Simulation summary

Within PET-OMat-S (machine-learned potential), Ta2Nb2Ru5 (Immm) is found to have a volume of 15.9 Å³ per atom. AsSb₃Sn₂Zn₂ (C2) was studied in r2SCAN, where its volume equals 29.9 Å³ per atom. Within SCAN0, Ag₂InS₄Sc (I4̄) is found to have a volume of 24.2 Å³ per atom. Within r2SCAN, OP₄Sc₅ (I4) is found to have a volume of 17.5 Å³ per atom. Within r2SCAN, Fe₆NiO₂₄RhSr₈ (Pm3̄m) is found to have a volume of 11.3 Å³ per atom. O₄Ru (C2/c) (+2% equibiaxial strain in (001)) was studied in LDA, where its volume equals 13.6 Å³ per atom. Within r2SCAN, Cr₃GaSe₈Zn₂ (R3̄m) is found to have a volume of 21.1 Å³ per atom. Within r²SCAN+SOC, B₃ReU (P6₃/mmc) (+2.4% equibiaxial strain in (0001)) is found to have a volume of 11.8 Å³ per atom. Experiment gives unstrained B3ReU (P63/mmc) a volume of 11.40 Å³/atom (diffraction). Within PET-MAD-S 1.6 (machine-learned potential), AlB2-type B₂Mo (+1.5% equibiaxial strain in (112̄0)) is found to have a volume of 9.0 Å³ per atom. As measured, unstrained B2Mo (P6/mmm) has a volume of 8.14 Å³/atom (diffraction). Within r2SCAN, Ni₁₄TaV (P4/mmm) is found to have a volume of 11.0 Å³ per atom. GeHfTe (P4/nmm) was studied in r2SCAN, where its volume equals 21.5 Å³ per atom. Experimentally, GeHfTe (P4/nmm) has a volume of 21.22 Å³/atom (diffraction). β-NbPt₃ was studied in r2SCAN, where its volume equals 15.7 Å³ per atom. In experiments on it, the volume is 15.35 Å³/atom (diffraction). Within PBEsol, Ga₂Ni₂Si (C2/m) is found to have a volume of 13.0 Å³ per atom. Cl₆Cu₂Fr₂K (C2/m) was studied in r²SCAN+rVV10, where its volume equals 31.6 Å³ per atom. Within r2SCAN, svyatoslavite (Al₂CaO₈Si₂) is found to have a volume of 13.2 Å³ per atom. Experiment gives Al2CaO8Si2 (P-1) a volume of 12.87 Å³/atom (diffraction). Within r2SCAN, BaPd2As2 (P4/mmm) is found to have a volume of 22.3 Å³ per atom. NaHg3F8 (Pm-3m) was studied in r2SCAN, where its volume equals 13.6 Å³ per atom. Within r²SCAN+rVV10, Al₂S₂Se (I4₁md) is found to have a volume of 24.0 Å³ per atom. Within HSE06, GaAlS2Se (Cm) (+0.5% biaxial strain in the (100) plane) is found to have a volume of 23.6 Å³ per atom. BNi₂Pt (Cmcm) was studied in r2SCAN, where its volume equals 10.4 Å³ per atom. HfRh2Zn (P4/mmm) was studied in r2SCAN, where its volume equals 15.0 Å³ per atom. BeMn₃S₄ (Cm) was studied in r2SCAN, where its volume equals 19.5 Å³ per atom. Within r2SCAN, Cu₂Ga₂Hf₂NiPd (P4̄m2) is found to have a volume of 14.7 Å³ per atom. Hf₂Hg₃Rh (P4mm) was studied in LDA, where its volume equals 18.2 Å³ per atom.